Calculated properties

r2SCAN meta-GGA predicts that B$_{2}$Ba$_{2}$MgO$_{6}$ (space group R$\bar{3}$m) has an isochoric heat capacity C$_{V}$ at T = 50 K of 36 J/(mol K), an isochoric heat capacity C$_{V}$ at T = 100 K of 90 J/(mol K), an isochoric heat capacity C$_{V}$ at T = 200 K of 154 J/(mol K), an isochoric heat capacity C$_{V}$ at T = 298 K of 188 J/(mol K), an isochoric heat capacity C$_{V}$ at T = 600 K of 239 J/(mol K) and an isochoric heat capacity C$_{V}$ at T = 1000 K of 260 J/(mol K). r2SCAN meta-GGA predicts that N$_{8}$Sc$_{5}$Ti$_{3}$ (space group R$\bar{3}$m) has an isochoric heat capacity C$_{V}$ at T = 50 K of 13 J/(mol K), an isochoric heat capacity C$_{V}$ at T = 100 K of 78 J/(mol K), an isochoric heat capacity C$_{V}$ at T = 200 K of 218 J/(mol K), an isochoric heat capacity C$_{V}$ at T = 298 K of 294 J/(mol K), an isochoric heat capacity C$_{V}$ at T = 600 K of 368 J/(mol K) and an isochoric heat capacity C$_{V}$ at T = 1000 K of 387 J/(mol K). r2SCAN meta-GGA predicts that chalcopyrite CuInS2 (space group I-42d) has an isochoric heat capacity C$_{V}$ at T = 50 K of 30.8 J/(mol K), an isochoric heat capacity C$_{V}$ at T = 100 K of 57.2 J/(mol K), an isochoric heat capacity C$_{V}$ at T = 200 K of 83.2 J/(mol K), an isochoric heat capacity C$_{V}$ at T = 298 K of 91.6 J/(mol K), an isochoric heat capacity C$_{V}$ at T = 600 K of 97.6 J/(mol K) and an isochoric heat capacity C$_{V}$ at T = 1000 K of 98.8 J/(mol K). r2SCAN+U predicts that F$_{2}$Mn$_{3}$O$_{4}$Si (space group Pnma) has an isochoric heat capacity C$_{V}$ at T = 50 K of 30 J/(mol K), an isochoric heat capacity C$_{V}$ at T = 100 K of 88 J/(mol K), an isochoric heat capacity C$_{V}$ at T = 200 K of 158 J/(mol K), an isochoric heat capacity C$_{V}$ at T = 298 K of 192 J/(mol K), an isochoric heat capacity C$_{V}$ at T = 600 K of 230 J/(mol K) and an isochoric heat capacity C$_{V}$ at T = 1000 K of 242 J/(mol K). r2SCAN meta-GGA gives Br$_{2}$CdO$_{2}$PbSr (space group Cm) an isochoric heat capacity C$_{V}$ at T = 50 K of 74.9 J/(mol K), an isochoric heat capacity C$_{V}$ at T = 100 K of 114.8 J/(mol K), an isochoric heat capacity C$_{V}$ at T = 200 K of 147.0 J/(mol K), an isochoric heat capacity C$_{V}$ at T = 298 K of 159.6 J/(mol K), an isochoric heat capacity C$_{V}$ at T = 600 K of 170.1 J/(mol K) and an isochoric heat capacity C$_{V}$ at T = 1000 K of 172.9 J/(mol K). r2SCAN meta-GGA gives Sr4Ta2O9 (space group P-3c1) an isochoric heat capacity C$_{V}$ at T = 50 K of 64 J/(mol K), an isochoric heat capacity C$_{V}$ at T = 100 K of 146 J/(mol K), an isochoric heat capacity C$_{V}$ at T = 200 K of 249 J/(mol K), an isochoric heat capacity C$_{V}$ at T = 298 K of 302 J/(mol K), an isochoric heat capacity C$_{V}$ at T = 600 K of 352 J/(mol K) and an isochoric heat capacity C$_{V}$ at T = 1000 K of 366 J/(mol K). r2SCAN+rVV10 predicts that SeSi$_{2}$ (space group Cmcm) has an isochoric heat capacity C$_{V}$ at T = 50 K of 16.2 J/(mol K), an isochoric heat capacity C$_{V}$ at T = 100 K of 32.1 J/(mol K), an isochoric heat capacity C$_{V}$ at T = 200 K of 53.1 J/(mol K), an isochoric heat capacity C$_{V}$ at T = 298 K of 62.7 J/(mol K), an isochoric heat capacity C$_{V}$ at T = 600 K of 71.4 J/(mol K) and an isochoric heat capacity C$_{V}$ at T = 1000 K of 73.5 J/(mol K). r2SCAN meta-GGA gives Ca(OH)2 (space group P21/c) an isochoric heat capacity C$_{V}$ at T = 50 K of 8.0 J/(mol K), an isochoric heat capacity C$_{V}$ at T = 100 K of 31.0 J/(mol K), an isochoric heat capacity C$_{V}$ at T = 200 K of 61.5 J/(mol K), an isochoric heat capacity C$_{V}$ at T = 298 K of 77.5 J/(mol K), an isochoric heat capacity C$_{V}$ at T = 600 K of 97.0 J/(mol K) and an isochoric heat capacity C$_{V}$ at T = 1000 K of 106.0 J/(mol K). Measurements on Ca(OH)2 (portlandite, P-3m1) find a heat capacity of 87.51 J/(mol K) (298 K). r2SCAN meta-GGA predicts that ScCo3C (space group Pm-3m) has an isochoric heat capacity C$_{V}$ at T = 50 K of 17.5 J/(mol K), an isochoric heat capacity C$_{V}$ at T = 100 K of 56.0 J/(mol K), an isochoric heat capacity C$_{V}$ at T = 200 K of 90.5 J/(mol K), an isochoric heat capacity C$_{V}$ at T = 298 K of 104.5 J/(mol K), an isochoric heat capacity C$_{V}$ at T = 600 K of 118.5 J/(mol K) and an isochoric heat capacity C$_{V}$ at T = 1000 K of 122.5 J/(mol K). r2SCAN+rVV10 predicts that silver iodide (AgI) (space group P6$_{3}$mc) has an isochoric heat capacity C$_{V}$ at T = 50 K of 33.6 J/(mol K), an isochoric heat capacity C$_{V}$ at T = 100 K of 44.4 J/(mol K), an isochoric heat capacity C$_{V}$ at T = 200 K of 48.4 J/(mol K), an isochoric heat capacity C$_{V}$ at T = 298 K of 49.2 J/(mol K), an isochoric heat capacity C$_{V}$ at T = 600 K of 49.8 J/(mol K) and an isochoric heat capacity C$_{V}$ at T = 1000 K of 49.8 J/(mol K). Experimentally, AgI (phase not stated) has a heat capacity of 56.82 J/(mol K) (298 K). r2SCAN meta-GGA predicts that MoPt2-type Pt$_{2}$W has an isochoric heat capacity C$_{V}$ at T = 50 K of 26.7 J/(mol K), an isochoric heat capacity C$_{V}$ at T = 100 K of 55.2 J/(mol K), an isochoric heat capacity C$_{V}$ at T = 200 K of 69.0 J/(mol K), an isochoric heat capacity C$_{V}$ at T = 298 K of 72.0 J/(mol K), an isochoric heat capacity C$_{V}$ at T = 600 K of 74.1 J/(mol K) and an isochoric heat capacity C$_{V}$ at T = 1000 K of 74.7 J/(mol K). r2SCAN+rVV10 gives 1T-titanium disulfide (TiS2) an isochoric heat capacity C$_{V}$ at T = 50 K of 12.0 J/(mol K). r2SCAN+rVV10 gives Sr3Al2As4 (space group C2/c) an isochoric heat capacity C$_{V}$ at T = 50 K of 74.7 J/(mol K), an isochoric heat capacity C$_{V}$ at T = 100 K of 145.8 J/(mol K), an isochoric heat capacity C$_{V}$ at T = 200 K of 195.3 J/(mol K), an isochoric heat capacity C$_{V}$ at T = 298 K of 210.6 J/(mol K), an isochoric heat capacity C$_{V}$ at T = 600 K of 220.5 J/(mol K) and an isochoric heat capacity C$_{V}$ at T = 1000 K of 223.2 J/(mol K). r2SCAN+rVV10 gives I$_{5}$KTl$_{4}$ (space group Immm) an isochoric heat capacity C$_{V}$ at T = 50 K of 200 J/(mol K), an isochoric heat capacity C$_{V}$ at T = 100 K of 234 J/(mol K), an isochoric heat capacity C$_{V}$ at T = 200 K of 245 J/(mol K), an isochoric heat capacity C$_{V}$ at T = 298 K of 248 J/(mol K), an isochoric heat capacity C$_{V}$ at T = 600 K of 249 J/(mol K) and an isochoric heat capacity C$_{V}$ at T = 1000 K of 249 J/(mol K). r2SCAN meta-GGA gives CoP$_{3}$Si$_{3}$ (space group P2$_{1}$) an isochoric heat capacity C$_{V}$ at T = 50 K of 9.8 J/(mol K), an isochoric heat capacity C$_{V}$ at T = 100 K of 48.3 J/(mol K), an isochoric heat capacity C$_{V}$ at T = 200 K of 112.0 J/(mol K), an isochoric heat capacity C$_{V}$ at T = 298 K of 140.7 J/(mol K), an isochoric heat capacity C$_{V}$ at T = 600 K of 165.2 J/(mol K) and an isochoric heat capacity C$_{V}$ at T = 1000 K of 170.8 J/(mol K). r2SCAN+U predicts that SrNi2Fe(PO4)3 (space group Imma) has an isochoric heat capacity C$_{V}$ at T = 50 K of 38 J/(mol K), an isochoric heat capacity C$_{V}$ at T = 100 K of 124 J/(mol K), an isochoric heat capacity C$_{V}$ at T = 200 K of 245 J/(mol K), an isochoric heat capacity C$_{V}$ at T = 298 K of 317 J/(mol K), an isochoric heat capacity C$_{V}$ at T = 600 K of 414 J/(mol K) and an isochoric heat capacity C$_{V}$ at T = 1000 K of 450 J/(mol K). r2SCAN meta-GGA predicts that perovskite sodium antimonate (NaSbO3) has an isochoric heat capacity C$_{V}$ at T = 50 K of 10.0 J/(mol K), an isochoric heat capacity C$_{V}$ at T = 100 K of 39.0 J/(mol K), an isochoric heat capacity C$_{V}$ at T = 200 K of 77.0 J/(mol K), an isochoric heat capacity C$_{V}$ at T = 298 K of 96.0 J/(mol K), an isochoric heat capacity C$_{V}$ at T = 600 K of 115.5 J/(mol K) and an isochoric heat capacity C$_{V}$ at T = 1000 K of 121.0 J/(mol K). r2SCAN+rVV10 gives AlAsSeSi (space group P3m1) an isochoric heat capacity C$_{V}$ at T = 50 K of 23.6 J/(mol K), an isochoric heat capacity C$_{V}$ at T = 100 K of 48.0 J/(mol K), an isochoric heat capacity C$_{V}$ at T = 200 K of 76.4 J/(mol K), an isochoric heat capacity C$_{V}$ at T = 298 K of 87.6 J/(mol K), an isochoric heat capacity C$_{V}$ at T = 600 K of 96.4 J/(mol K) and an isochoric heat capacity C$_{V}$ at T = 1000 K of 98.4 J/(mol K). r2SCAN meta-GGA predicts that CuP$_{3}$Si$_{2}$ (space group Cc) has an isochoric heat capacity C$_{V}$ at T = 50 K of 18.0 J/(mol K), an isochoric heat capacity C$_{V}$ at T = 100 K of 51.6 J/(mol K), an isochoric heat capacity C$_{V}$ at T = 200 K of 100.2 J/(mol K), an isochoric heat capacity C$_{V}$ at T = 298 K of 122.4 J/(mol K), an isochoric heat capacity C$_{V}$ at T = 600 K of 142.2 J/(mol K) and an isochoric heat capacity C$_{V}$ at T = 1000 K of 147.0 J/(mol K). r2SCAN meta-GGA gives GaRuO4 (space group P21/c) an isochoric heat capacity C$_{V}$ at T = 50 K of 9.6 J/(mol K), an isochoric heat capacity C$_{V}$ at T = 100 K of 37.2 J/(mol K), an isochoric heat capacity C$_{V}$ at T = 200 K of 83.4 J/(mol K), an isochoric heat capacity C$_{V}$ at T = 298 K of 109.8 J/(mol K), an isochoric heat capacity C$_{V}$ at T = 600 K of 137.4 J/(mol K) and an isochoric heat capacity C$_{V}$ at T = 1000 K of 144.6 J/(mol K). r2SCAN meta-GGA gives rubidium carbonate (Rb$_{2}$CO$_{3}$) (space group P2$_{1}$/c) an isochoric heat capacity C$_{V}$ at T = 50 K of 48.6 J/(mol K), an isochoric heat capacity C$_{V}$ at T = 100 K of 79.8 J/(mol K), an isochoric heat capacity C$_{V}$ at T = 200 K of 97.8 J/(mol K), an isochoric heat capacity C$_{V}$ at T = 298 K of 108.6 J/(mol K), an isochoric heat capacity C$_{V}$ at T = 600 K of 130.2 J/(mol K) and an isochoric heat capacity C$_{V}$ at T = 1000 K of 141.0 J/(mol K). Measurements on it find a heat capacity of 118 J/(mol K) (298.15 K, evaluated compilation). r2SCAN meta-GGA gives Cu2IrO5 (space group C2/c) an isochoric heat capacity C$_{V}$ at T = 50 K of 20.0 J/(mol K), an isochoric heat capacity C$_{V}$ at T = 100 K of 60.0 J/(mol K), an isochoric heat capacity C$_{V}$ at T = 200 K of 120.8 J/(mol K), an isochoric heat capacity C$_{V}$ at T = 298 K of 153.6 J/(mol K), an isochoric heat capacity C$_{V}$ at T = 600 K of 185.6 J/(mol K) and an isochoric heat capacity C$_{V}$ at T = 1000 K of 194.4 J/(mol K). r2SCAN+rVV10 gives InGaAlSb3 (space group Imm2) an isochoric heat capacity C$_{V}$ at T = 50 K of 55.8 J/(mol K), an isochoric heat capacity C$_{V}$ at T = 100 K of 100.2 J/(mol K), an isochoric heat capacity C$_{V}$ at T = 200 K of 132.0 J/(mol K), an isochoric heat capacity C$_{V}$ at T = 298 K of 141.0 J/(mol K), an isochoric heat capacity C$_{V}$ at T = 600 K of 147.6 J/(mol K) and an isochoric heat capacity C$_{V}$ at T = 1000 K of 148.8 J/(mol K). r2SCAN+U predicts that bismuth nickelate (BiNiO$_{3}$) (space group R3) has an isochoric heat capacity C$_{V}$ at T = 50 K of 18.0 J/(mol K), an isochoric heat capacity C$_{V}$ at T = 100 K of 45.0 J/(mol K), an isochoric heat capacity C$_{V}$ at T = 200 K of 84.5 J/(mol K), an isochoric heat capacity C$_{V}$ at T = 298 K of 102.5 J/(mol K), an isochoric heat capacity C$_{V}$ at T = 600 K of 118.5 J/(mol K) and an isochoric heat capacity C$_{V}$ at T = 1000 K of 122.5 J/(mol K).